DFT results

compound & space group & case & method & remark & EPC constant λ & electron mean free path at room temperature [nm] & measured \\
\hline
Cr3Si-type Nb₃Sb & - & biaxially strained by +2.4% in the (110) plane, cell otherwise fixed & r²SCAN & - & 0.415 & 4.122 & unstrained Nb3Sb (Pm-3n): electron–phonon coupling constant = 0.3 (polycrystal, by McMillan's formula, McMillan equation) \\
orthorhombic La2 P1 Ru1 & Amm2, #38 & - & GGA-PBEsol & doubtful & 1.595 & 1.363 & - \\